Calculated properties

compound & symmetry & case & method & remark & result & experiment \\
\hline
Ti2Mo & P-3m1, #164 & - & DFT-PBE & - & V/N 16.3 A^3/atom & - \\
H2O & Cmc21, #36 & - & DFT-r2SCAN & - & highest piezoelectric coupling k² for thickness-longitudinal vibration 12.7 %; d33,max 11.7 pC/N; maximum longitudinal piezoelectric stress coefficient 0.29 C/m²; largest thin-film transverse piezoelectric coefficient e31,f 0.06 C/m²; maximum longitudinal piezoelectric voltage coefficient 389.9 mV m/N; maximum energy harvesting figure of merit e31,f²/ε 0.1 GPa & - \\
ordered Mg0.5Zn0.5Se & P3m1, #156 & - & DFT-r2SCAN & - & harmonic mean of the directional hole effective masses 0.409 m_e & - \\
Na5As2H & Amm2, #38 & - & r2SCAN with independent particles and r2SCAN's gap & - & high-frequency dielectric constant ε∞ in the independent-particle approximation 6.06; spread in the absorption edge across light polarizations 0.34 eV & - \\
LiRh6SiP3 & P-6m2, #187 & - & DFT-r2SCAN & - & total magnetic moment per atom 0.00 μB per atom & - \\
Y2Os3Be & R-3m, #166 & wavelength: 450, thickness: 10 & PBEsol, from the optical spectrum & - & intraband plasma frequency 3.96 eV & - \\
Re4Os5Pd & Amm2, #38 & - & DFT-r2SCAN & - & shear modulus μ 223 GPa; elastic modulus 562 GPa & - \\
HgPt2S3 & P-3m1, #164 & - & DFT-r2SCAN & - & V/N 19.4 A^3/atom & - \\
Ca2IrSiI & R3m, #160 & wavelength: 633, thickness: 10 & DFT-r2SCAN & - & b* 13; C* value in CIELAB colour space 24; solar-weighted absorptance of a planar surface 56 %; light transmittance τv of a layer of thickness 10 nm under daylight illumination 67 %; bandwidth of hyperbolic dispersion 0.86 eV; polarised reflectance contrast ΔR at 633 nm 38 points & - \\
LiPt2Be & P4/mmm, #123 & - & DFT-r2SCAN & - & r2SCAN resistivity of a square wire of width 8 nm at room temperature 13.6 micro-ohm cm & - \\
KC2N3 & P21/m, #11 & - & HSE06+D3 & - & formation enthalpy -0.24 eV per atom & - \\
zinc-blende CdTe & F-43m & +0.5% biaxial strain in the (001) plane & HSE06@PBE & - & calculated minimum direct band gap 1.421 eV & unstrained CdTe (F-43m): band gap 1.5 eV (bulk) \\
NaCeTi2O6 & Pmc21 & - & DFT-PBE & - & maximum local magnetic moment 0.69 μB; magnetization 0.00 T; magnitude of the spin polarisation P at the Fermi energy 0.0 %; energy of the lowest non-ferromagnetic order relative to the ferromagnetic state -4 meV per magnetic atom & - \\
GaO & Pbca, #61 & - & r2SCAN+rVV10 with independent particles and HSE06's gap & - & high-frequency dielectric constant ε∞ in the independent-particle approximation 3.98; Abbe number Vd 19.3; spread in the absorption edge across light polarizations 1.30 eV; abs. coeff. (589 nm) 0.00 per μm & - \\
HfCoSi & F-43m & - & DFT-PBEsol & without LO-TO splitting & highest Γ-point phonon frequency 271 cm-1 & - \\
CoFeO(PO4) & C2/c & - & r2SCAN+U & - & maximum local magnetic moment 3.96 μB; magnetization 0.00 T; energy of the lowest non-ferromagnetic order relative to the ferromagnetic state -70 meV per magnetic atom & - \\
La2AsH3 & P-3m1, #164 & - & DFT-r2SCAN & - & V/N 16.9 A^3/atom & - \\
demicheleite-(Cl) (BiSCl) & - & neutral S vacancy defect (v_S), 24 atoms per supercell & PBE+D3(BJ) & - & average outward relaxation of the first-neighbor shell around the defect -0.213 Å; maximum atomic displacement in the host lattice 0.493 Å & - \\
KI2O5F & Cm, #8 & - & DFT-r2SCAN & - & electronic dielectric constant 3.23 & - \\
Ba3O(CO4) & Pnma, #62 & - & DFT-HSE06 & - & calculated band gap Eg 5.16 eV & - \\
CuZrTe2 & P3m1, #156 & - & r2SCAN+rVV10 & - & formation enthalpy -0.58 eV per atom & - \\
InF3 & R-3c & - & DFT-r2SCAN & without LO-TO splitting & highest Γ-point phonon frequency 596 cm-1 & - \\
Ag & Fm-3m, #225 & -3% equibiaxial strain in (001), other strain components zero & DFT-r2SCAN & - & 300 K lattice-scattering resistivity in the basal plane 1.387 micro-ohm cm; phonon-limited resistivity along the c axis at room temperature 1.393 micro-ohm cm; electron-phonon coupling constant λ 0.112; mean free path of electrons at room temperature 61.27 nm & unstrained Ag (Fm-3m): resistivity 1.6 μΩ cm (300 K), resistivity 1.6 μΩ cm (bulk), electron–phonon coupling constant 0.13 (recommended thermodynamic lambda) \\
RbTl4Br5 & P4/mmm & start: r²SCAN & G0W0 from r2SCAN & - & minimum over k of Ec(k) − Ev(k) in r2SCAN-based G0W0 3.67 eV; energy of the minimum direct gap above Eg in r²SCAN-based G₀W₀ 0.03 eV & - \\
Mg2ReH6 & Fm-3m, #225 & - & DFT-r2SCAN & - & V/N 8.6 A^3/atom & - \\
zircon-type ThGeO4 & - & - & DFT-r2SCAN & - & V/N 14.4 A^3/atom & volume 14.24 Å³/atom (diffraction) \\
MgNiH3 & Pm-3m, #221 & element: H & PBEsol, harmonic & - & lowest non-acoustic phonon frequency at Γ using the PBEsol functional (negative values denote imaginary modes) 157 cm-1; PBEsol wavenumber of the highest mode at q = 0 with no LO-TO correction 1431 cm-1; PBEsol-calculated frequency of the lowest-lying cell-doubling phonon (negative for an unstable mode) 62 cm-1; PBEsol frequency of the most unstable phonon mode (negative, or 0 if no mode is unstable) 0 cm-1; maximum phonon frequency (PBEsol) 1784 cm-1; mean vibrational frequency calculated with the PBEsol functional 607 cm-1 & - \\
La4Cu2S3 & P-3m1, #164 & (10-13) slab & DFT-PBE & - & E_vac − EF 3.30 eV & - \\
Fe5TiNbO12 & R3, #146 & - & r2SCAN+rVV10 & - & calculated band gap Eg 1.43 eV & - \\
cadmium dolomite (Mg0.5Cd0.5CO3) & - & - & DFT-PBEsol & - & Hill shear modulus 49.36 GPa; Young's modulus E in the Hill approximation 128.7 GPa; Γ-point frequency of the computational cell's topmost phonon branch 1422 cm-1; excess enthalpy over a mechanical mixture of R-3c CdCO3 and R-3c MgCO3 -6.362 meV per atom; Voigt-Reuss-Hill Poisson ratio ν_VRH 0.303; polycrystalline P-wave velocity 6.501 km/s & - \\
monoclinic InTaO4 & - & - & r2SCANh & - & formation enthalpy -2.65 eV per atom & - \\
Mg2ZnN2 & I4/mmm, #139 & - & BEEF-vdW & - & theoretical density 2.85 g cm⁻³ & - \\